Compound & Symmetry & System & Functional & Remark & Result & experiment \\
\hline
MgMoO4 & C2/c & - & HSE06 hybrid DFT & - & calculated smallest direct gap 4.420 eV; m$_{h}$* (harmonic average over directions) 1.405 m_0 & MgMoO4 (C2/m): band gap = 4.97 eV (single crystal, optical absorption edge) \\
NpRh$_{3}$H & Pm$\bar{3}$m, no. 221 & - & r2SCAN meta-GGA & - & net spin moment 0.00 μB/atom & - \\
(001) Pt$_{8}$Si$_{2}$B surface & C2/m, no. 12 & - & r2SCAN meta-GGA & - & WF 5.18 eV & - \\
ordered Hg$_{0.375}$Zn$_{0.625}$S$_{0.125}$Se$_{0.875}$ & Pm, no. 6 & - & HSE06 hybrid DFT & - & calculated largest spacing between adjacent energy levels near the Fermi level 1.211 eV; calculated gap between the highest occupied and lowest unoccupied levels 1.211 eV & - \\
PbMoF$_{6}$ & I4/m, no. 87 & - & HSEsol & - & calculated band-gap energy 2.15 eV & - \\
Ti2RuIn & P4/mmm & - & r2SCAN meta-GGA & - & small-sphere absorption in water over the 400–700 nm range 11 μm²/μm³; small-sphere absorption in water over the 700–1350 nm range 3.1 μm²/μm³ & - \\
In$_{2}$GeI$_{8}$ & C2/m, no. 12 & - & r²SCAN+rVV10 & - & Ge quadrupolar coupling constant C$_{Q}$ (absolute value) 10.2 MHz; highest ν$_{NQR}$(Ge) 1.68 MHz & - \\
BaSbF7 & P21/c & - & r²SCAN shifted to the HSE06 gap & - & index of refraction at 589 nm for light polarized 26° from the c-axis 1.49; n(589 nm) at 28° from the a axis 1.50; real part of the refractive index for E ∥ b at 589 nm 1.50 & - \\
VSn$_{2}$S$_{6}$ & R$\bar{3}$, no. 148 & - & rVV10 & - & E$_{form}$ -0.59 eV/atom & - \\
CaO$_{2}$ & Pa$\bar{3}$, no. 205 & - & r²SCAN+D3(BJ) & without LO-TO splitting & top zone-centre optical mode 898 cm^-1 & - \\
ZnAlSbTe & R3m, no. 160 & - & r²SCAN+rVV10 & - & crystallographic density D$_{x}$ 4.95 g/cm^3; energy above the convex hull of competing phases 9 meV/atom; cohesive energy 3.06 eV/atom & - \\
BeCdHgSe$_{3}$ & Cm, no. 8 & - & HSE06 hybrid DFT & - & E$_{form}$ -0.62 eV/atom & - \\
Ca$_{3}$AlN$_{3}$ & P4/mmm, no. 123 & - & PET-MAD-S 1.6 (machine-learned potential) & - & lowest q = 0 optical phonon frequency ν$_{opt}$ (minus sign if imaginary) 121.0 cm^-1 & - \\
Ba$_{2}$CrO$_{4}$ & P2$_{1}$/c, no. 14 & - & r²SCAN+U & - & F$_{vib}$(50 K) 51 meV/atom; F$_{vib}$(100 K) 48 meV/atom; F$_{vib}$(200 K) 32 meV/atom; F$_{vib}$(298 K) 7 meV/atom; F$_{vib}$(600 K) -109 meV/atom; F$_{vib}$(1000 K) -318 meV/atom & - \\
Nb$_{2}$Ni$_{12}$P$_{7}$ & P$\bar{6}$, no. 174 & - & r2SCAN meta-GGA & - & average volume per atom 11.4 Å³/atom & - \\
Ba$_{5}$Ti$_{8}$ReO$_{23}$ & P1, no. 1 & - & r²SCAN+U & - & energy lowering from the trial's own spin structure to the most stable one found, whether collinear or non-collinear 12.3 meV per magnetic atom; noncollinear stabilization energy with the crystal structure held fixed 10.3 meV per magnetic atom; relative spin angle θ for the closest neighbors that are not collinear 120 °; stabilisation energy of non-collinear magnetic order with respect to the lowest-energy collinear order 10.3 meV per magnetic atom; E(lowest coplanar or collinear) − E(noncoplanar) 0.0 meV per magnetic atom; stabilization energy of the lowest collinear or noncollinear state relative to the ferromagnet 140 meV per magnetic atom & - \\
FeNiPd$_{14}$ & Amm2, no. 38 & - & r²SCAN with spin–orbit coupling & - & magnetic hardness parameter √(K/(μ₀M_s²)) 1.23; theoretical maximum energy product 42 kJ/m³; spin magnetization μ₀M 0.46 T & - \\
Cu$_{2}$O(PO$_{4}$) & Pnnm, no. 58 & - & r2SCAN meta-GGA & - & crystallographic density D$_{x}$ 4.12 g/cm^3 & - \\
Pt(001)/corundum-type Ga$_{2}$O$_{3}$(0001) & - & - & r²SCAN+rVV10 with HSE06 band edges & - & E$_{c}$ − E$_{F}$ at the interface 2.14 eV & Pt on Ga2O3 (β): Schottky barrier for electrons = 1.53 eV (single crystal, (010) face, 300 K, I-V) \\
Ta$_{2}$Pt$_{3}$S$_{8}$ & Pbam, no. 55 & at 300 K & r2SCAN meta-GGA & - & median heat-carrier speed in the most thermally conductive direction 2.1 km/s; median τ of heat-carrying phonons along the κ$_{max}$ direction 32 ps & - \\
ZrCu$_{8}$ & I4/mmm, no. 139 & - & EAM (force field) & - & C44 62.55 GPa; isotropic Poisson ratio (VRH) 0.341; aggregate compressional wave velocity V$_{P}$ 4.202 km/s; polycrystalline shear wave velocity 2.064 km/s; Debye temperature Θ$_{D}$ from the average sound velocity 298.3 K & - \\
Cs2Ag2TiS4 & P42/mcm & - & r²SCAN+rVV10 and r²SCAN & - & Fröhlich α (electrons) 2.22; e⁻ polaron binding energy 44 meV; electron polaron effective mass 1.4 m_0; Fröhlich electron-phonon coupling parameter for holes 1.98; E$_{bind}$ of the hole polaron 39 meV; m$_{pol}$ (holes) 0.96 m_0 & - \\
SrIn$_{2}$S$_{4}$ & Fddd, no. 70 & - & r²SCAN+rVV10 shifted to the HSE06 gap & - & index of refraction along a at a wavelength of 589 nm 2.53; real part of the refractive index for E ∥ b at 589 nm 2.33; n (E ∥ c, λ = 589 nm) 2.36 & - \\
Ba$_{4}$Mg$_{3}$Ag$_{2}$ & C2/m, no. 12 & - & r2SCAN meta-GGA & metallic, and in good metals electrons carry most of the heat & Pugh ratio (K/G) 2.13; longitudinal elastic wave velocity (v$_{l}$) 2.53 km/s; transverse acoustic velocity 1.36 km/s; average sound velocity 1.52 km/s; Debye temperature T$_{D}$ 135 K; amorphous limit of the lattice thermal conductivity 0.26 W m-1 K-1 & - \\